r2SCAN+rVV10 predicts that tetragonal PdS(001) grown on cubic Ge(100) has a work of separation of 1.59 J/m^2, a minimum distance across the interface d_min of 2.31 Å and an interface dipole potential step ΔV of 0.82 eV.
HSE06 gives ZnCr2TiO6 in R3 a calculated band gap of 3.81 eV.
vdW-DF-cx gives CsOs2O6 in Fd-3m a mean atomic volume of 14.6 Å³ per atom.
r2SCAN gives Ti2NbBi in P4/mmm a PDOS(EF) of titanium 3d orbitals per eV per atom of Ti of 0.94, a PDOS(EF) of niobium 4d orbitals per eV per atom of Nb of 0.42, a PDOS(EF) of bismuth 6s orbitals per eV per atom of Bi of 0.022 and a PDOS(EF) of bismuth 6p orbitals per eV per atom of Bi of 0.16.
PBEsol gives Pd8Ni3Pt in P1 (+1.6% uniaxial strain along [100], other dimensions held) a magnetic moment of 0.45 μ_B/atom.
r2SCAN predicts that BaNb2O6 in C2/m (-1.6% uniaxial strain along [001]) has a mean atomic volume of 15.5 Å³ per atom. Experiment gives unstrained BaNb2O6 (P21/c) a volume of 13.86 Å³/atom (diffraction).
r2SCAN predicts that Ba3Ag4Au2 in C2/m has a (ρλ)_max (worst transport axis) of 38.3 ×10⁻¹⁶ Ω m².
r2SCAN+SOC gives SnSe3 in P21/m (remark: The undoped crystal's own electrons and holes change the coefficient by 10 μV/K or more up to 10²⁰ per cm³ at 300 K, up to 10²⁰ at 600 K and up to 10²¹ at 900 K, and the second set's often at heavier doping and lower temperature too. Those values hang on the overlap, and on giving electrons and holes the same relaxation time. r2SCAN can close a real gap. HSE06 gives these bands no gap) a S (undoped, 300 K) of 13 μV K⁻¹, a S (undoped, 600 K) of 18 μV K⁻¹ and a S (undoped, 900 K) of 18 μV K⁻¹.
LDA predicts that scandium(III) nitride in P-6m2 has a lowest optical phonon frequency at Γ (imaginary shown as negative) of -181.6 cm⁻¹.
r2SCAN predicts that ordered CuTe0.5S1.5 in Cc has a C11 of 103 GPa, a C12 of 42.0 GPa, a C13 of 26.7 GPa, a C22 of 103 GPa, a C23 of 32.9 GPa and a C33 of 90.7 GPa.
r2SCAN predicts that a random alloy of Au0.492Rh0.508 in Fm-3m has a mixing energy of 164.5 meV atom⁻¹, a mixing enthalpy interaction parameter of 0.658 eV per shared site, a ρ_calc of 15.9 g/cm^3 and a relative volume deviation from Vegard's law of 0.4 %.
r2SCAN gives the calcium iridate(110) surface in Cmcm (12.1 Å film) (remark: doubtful: it includes the strain energy of another functional's geometry) a surface energy of 1.80 J/m^2.
OFR2 predicts that the La(Ba) defect (next to 4 Al and 8 Ga) in ordered BaGa1.5Al0.5 in Fmmm (1 in 8) has a D(E) averaged from about 0.4 eV below to about 0.4 eV above EF of 0.617 states/eV per atom.
r2SCAN+U gives Cu6NbO8 in F222 a saturation magnetization of 0.061 T and a P(EF) of -41 %.
r2SCAN predicts that SrPd5Te2 in Immm has an interband ε2 at 3 eV of 7.4 and an interband ε2 at 5 eV of 5.7.
HSE06 gives H(i)-Si(Ge) in α-germanium a metastable transition level ε(+1/0) measured from the VBM of 0.65 eV and a metastable transition level ε(+1/0) measured down from the CBM of 0.10 eV.
r2SCAN predicts that BaCrMoTe4 in P1 has a mean atomic volume of 32.4 Å³ per atom.
r2SCAN gives Hg4OF6 in P63mc a shear elastic modulus of 18.4 GPa, an elastic modulus (E) of 51.8 GPa, a lateral contraction ratio ν of 0.41, a ρ_calc of 9.81 g/cm^3, a bulk modulus B of 97.0 GPa and a universal elastic anisotropy (AU) of 0.23.
r2SCAN+rVV10 predicts that In2SeS2 in I41md has a bulk modulus K of 21 GPa.
rVV10 gives InGaBi2S2 in Cm (+1.12% shear strain between [001] and [010]) an E_strain of 0.176 meV atom⁻¹ and a shear component of the stress tensor of 0.166 GPa.
r2SCAN gives perovskite InCrO3 a formation energy per atom of -2.10 eV per atom.
r2SCAN+rVV10 gives cubic Na2Se(111) grown on cubic GaAs(100), coincidence cell 4 a work of separation of 0.494 J/m^2, a minimum distance across the interface d_min of 2.46 Å and an interface dipole potential step ΔV of -1.85 eV.
HSE06 predicts that Rb2LiSb in Cmcm has a ρ_calc of 3.138 g/cm^3, a mean nearest-neighbor separation of 3.201 Å, a lattice constant a of 11.09 Å, a b-axis lattice constant of 8.783 Å, a lattice parameter c of 6.513 Å and an average bond length from Sb to its 2 closest atoms of 2.682 Å.
r2SCAN predicts that Na2SrPbF6 in R3 has a formation energy per atom of -3.16 eV per atom.